Compound & Space group & Case & Functional & Remark & Result & measured \\
\hline
AlLuCl$_6$ & R3, no. 146 & - & DD-r2SCANH with spin-orbit coupling & - & computed band gap E$_g$ 8.00 eV & - \\
In$_2$BP$_3$ & I$\bar{4}$m2, no. 119 & - & r²SCAN & - & volume 20.4 Å³ per atom & - \\
LiNO3·3H2O & Cmcm & - & r2SCAN+D4 & - & volume 8.8 Å³ per atom & volume = 9.26 Å³/atom (diffraction) \\
AlH3 & R-3c & - & r²SCAN & - & theoretical density 1.49 g/cm3; E$_{compound}$ − E$_{competing}$ phases -69 meV per atom; cohesive energy E$_c$ 2.72 eV per atom & density = 1.477 g/cm³ (α), cohesive energy = 2.67 eV per atom \\
Sr$_2$KCsCl$_6$ & Immm, no. 71 & - & r2SCAN+rVV10 & - & E$_{compound}$ − E$_{competing}$ phases 46 meV per atom & - \\
RbSe3Cl & R3m & - & GGA-PBEsol & - & computed band gap E$_g$ 0.73 eV & - \\
Sm4Fe3GeO12 & P-1 & transition: Curie & r2SCAN+U linear response, Monte Carlo & - & Curie temperature from linear response 341 K & - \\
BeHCO & P3m1, no. 156 & - & optB86b-vdW & - & theoretical density 2.48 g/cm3; E$_{compound}$ − E$_{competing}$ phases 440 meV per atom & - \\
chalcopyrite GaLiSe$_2$ & - & - & HSEsol & - & computed minimum direct band gap 3.18 eV; theoretical density 4.28 g/cm3; E$_{compound}$ − E$_{competing}$ phases -80 meV per atom & band gap = 3.3 eV (powder, diffuse reflectance); GaLiSe2 (Pna21): density = 4.24 g/cm³ (single crystal, calculated from X-ray cell) \\
Mn3InO4 & P-43m & - & r²SCAN & - & theoretical density 5.13 g/cm3; E$_{compound}$ − E$_{competing}$ phases 152 meV per atom; cohesive energy E$_c$ 4.60 eV per atom; density of states at the Fermi energy 0.16 per eV per atom & - \\
B2 AgY & - & - & GGA-PBEsol & without LO-TO splitting & highest-frequency Γ mode without LO–TO splitting 124 cm⁻¹ & - \\
LaRhH6 & F-43m & - & HSE & - & computed band gap E$_g$ 3.96 eV & - \\
Al$_3$Co$_2$Li$_9$ & P4/mmm, no. 123 & - & GGA-PBE & - & total magnetic moment per atom 0.04 μB/atom & - \\
KLiTe & P4/nmm & - & GGA-PBEsol & without LO-TO splitting & highest-frequency Γ mode without LO–TO splitting 334 cm⁻¹ & - \\
RuCoCa$_2$O$_6$ & P2$_1$/c, no. 14 & - & r²SCAN & - & computed minimum direct band gap 0.71 eV & - \\
TlLuS$_2$O$_8$ & C2/m, no. 12 & - & r2SCAN+rVV10 & without LO-TO splitting & highest-frequency Γ mode without LO–TO splitting 1272 cm⁻¹ & - \\
CoFeSc & Cmcm, no. 63 & - & GGA-PBE & - & total magnetic moment per atom 0.87 μB/atom & - \\
BN & Fmm2 & - & r2SCAN+D4 & - & theoretical density 2.29 g/cm3 & BN (cubic, F-43m): density = 3.48 g/cm³ (theoretical full density) \\
Ni$_2$CaGe$_2$ & I4/mmm, no. 139 & - & MS2 & - & density of states within about 0.2 eV of the Fermi energy 0.597 states/eV per atom & - \\
YNiCu4 & P-6m2 & - & GGA-PBEsol & - & lowest principal resistivity ρ$_{min}$ at 300 K (phonon scattering only) 8.43 μΩ-cm; ratio of the largest to the smallest principal resistivity 1.92; phonon-limited electrical resistivity at 77 K from the Ziman formula 1.99 μΩ-cm; temperature coefficient of the phonon-limited resistivity at 300 K 0.36 % per K; Drude relaxation time at 300 K 18.6 fs; ħω_p (PBEsol) 4.61 eV & - \\
Ag$_2$BaS$_2$ & I4/mmm, no. 139 & - & GGA-PBEsol & - & volume 21.6 Å³ per atom & Ag2BaS2 (P-3m1): volume = 23.97 Å³/atom (diffraction) \\
Ni$_5$Ti$_4$Sb$_4$ & P$\bar{4}$3m, no. 215 & - & r²SCAN & - & theoretical density 7.62 g/cm3; cohesive energy E$_c$ 4.49 eV per atom; density of states at the Fermi energy 0.75 per eV per atom & - \\
zincblende ZnS & F$\bar{4}$3m, no. 216 & (001)-plane biaxial strain: +1.5% & GGA-PBEsol & - & min. optical phonon freq. at Γ (imag. as negative) 271.9 cm⁻¹; average κ$_L$ at 300 K 39.79 W m-1 K-1; in-plane (⊥ c) lattice thermal conductivity at 300 K 40.39 W m-1 K-1; lattice thermal conductivity parallel to c (300 K) 38.58 W m-1 K-1; average lattice thermal conductivity of the isotopically pure crystal at 300 K 45.26 W m-1 K-1 & unstrained ZnS (F-43m): thermal conductivity = 27 W/(m K) (m-ZnS grade); unstrained ZnS (cubic, F-43m): thermal conductivity = 0.27 W/(cm K), or 27 W/(m K) (300 K) \\
cubic ZrCaF$_6$ & Fm$\bar{3}$m, no. 225 & compare: mixture & LDA against the same mixture & - & formation energy with respect to competing phases (LDA) 77 meV per atom & - \\